{"formula": "P6/mmm HfB2(10-11) on Ibam SiSe2(110)", "xc": "r2SCAN+rVV10 with HSE06 band edges", "remark": "this method failed a lab check: a barrier's change between two metals on one substrate", "electron barrier [eV]": 0.54, "hole barrier [eV]": 2.12}
{"formula": "Y-Cu-Al compound Y3Cu8Al3", "sg": "Immm", "xc": "r²SCAN", "electrons per atom (filled shells, Y 4d)": 2.2, "band centre from the Fermi level (filled shells, Y 4d) [eV]": -2.41, "electrons per atom (filled shells, Cu 3d)": 9.7, "band centre from the Fermi level (filled shells, Cu 3d) [eV]": -3.25, "electrons per atom (filled shells, Al 3p)": 2.6, "band centre from the Fermi level (filled shells, Al 3p) [eV]": -3.27}
{"formula": "potassium lithium lanthanum phosphide KLi2LaP2", "sg": "P-3m1", "xc": "HSE", "density [g/cm³]": 3.047, "mean distance to the nearest neighbour [Å]": 2.742, "lattice constant a [Å]": 4.329, "lattice constant c [Å]": 8.521, "mean distance from the K site to its 12 nearest neighbours [Å]": 3.422}
{"formula": "CuInTe2(001) covered by Ag(100), fit 3", "xc": "r2SCAN+rVV10", "shortest distance across [Å]": 2.71, "interface dipole [eV]": -1.16}
{"formula": "PbSnZn2Se4", "sg": "R3m", "xc": "PET-OMat-S (machine-learned potential)", "remark": "doubtful: it relaxed to a cell whose proportions differ from the given one's by over 8%", "energy of formation [eV per atom]": -0.44}
{"formula": "PdSeO4 (palladium(II) selenate)", "sg": "C2/c", "case": "H_i, in equilibrium with the phases into which the crystal would decompose", "xc": "r2SCAN with HSE06 band edges", "formation energy with Fermi level in mid gap [eV]": 1.16}
{"formula": "La-Pd-In compound La3Pd2In3", "sg": "P-62m", "xc": "r²SCAN", "field gradient Vzz (La) [×10²¹ V/m²]": -3.06, "field gradient's asymmetry (La)": 0.61, "quadrupole coupling size (La) [MHz]": 15.2, "highest NQR line (La) [MHz]": 3.14, "field gradient Vzz (Pd) [×10²¹ V/m²]": 12.7, "field gradient's asymmetry (Pd)": 0.00}
{"formula": "zirconium iron silicide ZrFe5Si3", "sg": "P4/mmm", "xc": "r²SCAN", "nearest neighbours (Si–Si) [Å]": 2.33, "nearest neighbours (Fe–Si) [Å]": 2.35, "nearest neighbours (Fe–Fe) [Å]": 2.52, "nearest neighbours (Zr–Si) [Å]": 2.84}
{"formula": "Ti2RuAl", "sg": "P4/mmm", "xc": "r²SCAN", "shear modulus [GPa]": 65, "Young's modulus [GPa]": 172}
{"formula": "calcium bismuth manganese oxide CaBiMnO5", "sg": "P2_1/c", "xc": "r2SCAN+U", "energy of formation [eV per atom]": -1.95}
{"formula": "La-Pd-Cu compound La8PdCu2", "sg": "C2/m", "xc": "r²SCAN", "colour CIELAB (L*)": 86, "colour CIELAB (a*)": -3, "colour CIELAB (b*)": 7, "colour CIELAB (C*)": 8}
{"formula": "Ta-Cr-Fe compound Ta2CrFe", "sg": "Pm-3m", "xc": "TM", "remark": "doubtful", "net moment [μB per atom]": 0.03}
{"formula": "Hf3TiC2Ge2", "sg": "P3m1", "xc": "r²SCAN", "resistivity at 300 K [μΩ cm]": 28.3}
{"formula": "niobium boride Nb5B6", "sg": "Cmmm", "case": "(131) face", "xc": "r²SCAN", "surface energy [J/m²]": 2.90}
{"formula": "O1 Se1 Zn2", "sg": "I-42d", "xc": "AMSET without the carriers' screening of phonons (r2SCAN's bands fitted to HSE06's, with spin-orbit coupling)", "share of polar phonons in the pure crystal's scattering of holes at 900 K [%]": 93, "ratio of the best axis's peak power factor with holes at 900 K by AMSET to the worst axis's at that doping": 2.0, "peak power factor with holes at 900 K by AMSET along the best axis [μW/(cm K²)]": 11.0, "conductivity with 10¹⁹ holes per cm³ at 900 K by AMSET [S/cm]": 2, "mobility with 10¹⁹ holes per cm³ at 900 K by AMSET [cm²/(V s)]": 1}
{"formula": "Ta-Ni compound TaNi7", "sg": "Fm-3m", "case": "+3% uniaxial strain along [110]", "xc": "GGA-PBEsol", "net moment [μB per atom]": 0.10}
{"formula": "C6H16GaNO", "sg": "P2_1", "xc": "r2SCAN+rVV10", "mean Bader basin volume (N) [Å³]": 10.5, "mean Bader basin volume (H) [Å³]": 6.8, "mean Bader basin volume (Ga) [Å³]": 11.9, "mean Bader basin volume (C) [Å³]": 10.0, "mean Bader basin volume (O) [Å³]": 14.9}
{"formula": "calcium tantalum nitride Ca4TaN4", "sg": "P-1", "case": "at 600 K", "xc": "r²SCAN", "lattice thermal conductivity [W/(m K)]": 2.6, "isotopically pure lattice thermal conductivity [W/(m K)]": 2.6, "lattice thermal conductivity in 100 nm grains [W/(m K)]": 2.1, "lattice thermal diffusivity [mm²/s]": 1.1, "isochoric heat capacity [MJ/(m³ K)]": 2.37, "heat capacity weighted anharmonic linewidth percent of frequency": 4.3}
{"formula": "NbS3-HP", "sg": "P21/m", "xc": "r2SCAN+rVV10", "plasma frequency [eV]": 1.92, "rms Fermi velocity [×10⁵ m/s]": 4.84, "resistivity times mean free path [×10⁻¹⁶ Ω m²]": 64.3, "lowest plasma frequency [eV]": 0.18, "highest plasma frequency [eV]": 3.28, "resistivity times mean free path along best axis [×10⁻¹⁶ Ω m²]": 22.1}
{"formula": "Cu2 Se3 Si1", "sg": "Cc", "case": "Si_i", "xc": "r2SCAN with HSE06 band edges", "remark": "further charges may be stable", "transition level above valence band (+2/0) [eV]": 0.51, "transition level below conduction band (+2/0) [eV]": 0.88, "transition level above valence band (0/-1) [eV]": 1.09, "transition level below conduction band (0/-1) [eV]": 0.31}
{"formula": "a-Si0.8P0.2O2.1/1L-MoSe2 insulator-semiconductor interface", "xc": "dielectric-dependent PBE0", "remark": "a learned potential made the glass; this method failed its lab check", "calculated insulator gap [eV]": 9.227}
{"formula": "monoclinic chromium trichloride", "expt.": "CrCl3 (rhombohedral low-temperature phase, R-3): saturation moment per atom = 0.75 μB (in a saturating field, 2 K, magnetization)", "xc": "r2SCAN+D4", "net moment [μB per atom]": 0.75}
{"formula": "ThNiSn(110) covered by Hf5Al3N(10-10)", "xc": "r2SCAN+rVV10", "shortest distance across [Å]": 2.37, "interface dipole [eV]": 1.30}
{"formula": "Bi2O3", "sg": "P-421c", "expt.": "density = 9.14 g/cm³ (β, tetragonal), bulk modulus = 38 GPa (powder, synchrotron X-ray diffraction in a diamond anvil cell); Bi2O3 (β (tetragonal)): Young's modulus = 90 GPa (490 nm film on fused quartz, (021) oriented, nanoindentation)", "xc": "r²SCAN", "shear modulus [GPa]": 30.4, "Young's modulus [GPa]": 70.6, "Poisson ratio": 0.16, "density [g/cm³]": 8.91, "hydrostatic bulk modulus [GPa]": 34.9, "universal anisotropy index": 0.00}
{"formula": "RbCeSe2", "sg": "R-3m", "xc": "r2SCAN+rVV10", "remark": "without LO-TO splitting", "top optical phonon [cm⁻¹]": 169}
{"formula": "C2/m Al2O3(100) on I-42d CdGeAs2(100)", "xc": "r2SCAN+rVV10 with HSE06 band edges", "valence offset (film less substrate) [eV]": -3.94, "conduction offset (film less substrate) [eV]": 2.24}
{"formula": "ScTi2TaC4", "sg": "I4/mmm", "xc": "r²SCAN", "resistivity times mean free path along worst axis [×10⁻¹⁶ Ω m²]": 27.2}
{"formula": "iron niobium sulfide FeNb2S6", "sg": "Cm", "xc": "LDA", "calculated smallest direct gap [eV]": 1.137}
{"formula": "Sc-Mg-Ag compound Sc3Mg3Ag2", "sg": "Pmmm", "xc": "r²SCAN", "interband ε2 (3 eV)": 7.9, "interband ε2 (5 eV)": 8.1}
{"formula": "antiferrodistortive strontium titanium oxide", "expt.": "SrTiO3 (Pm-3m): formation enthalpy = -1672.4 kJ/mol, or -3.4666 eV/atom (298 K)", "xc": "LDA", "energy of formation [eV per atom]": -3.60}
{"formula": "lakargiite (calcium zirconium oxide)", "case": "F_O, site 8d at 0.2 0.56 0.7", "xc": "r2SCAN with HSE06 band edges", "remark": "further charges may be stable", "zero phonon line (hole capture at charge 0) [eV]": 5.37, "mean phonon energy (hole capture at charge 0) [meV]": 77, "emission peak if radiative (hole capture at charge 0) [eV]": 4.67}
{"formula": "Bi1 C1 Y3", "sg": "Cmcm", "xc": "r²SCAN", "elastic constant (C11) [GPa]": 118, "elastic constant (C12) [GPa]": 47.2, "elastic constant (C13) [GPa]": 58.2, "elastic constant (C22) [GPa]": 93.7, "elastic constant (C23) [GPa]": 53.9, "elastic constant (C33) [GPa]": 154}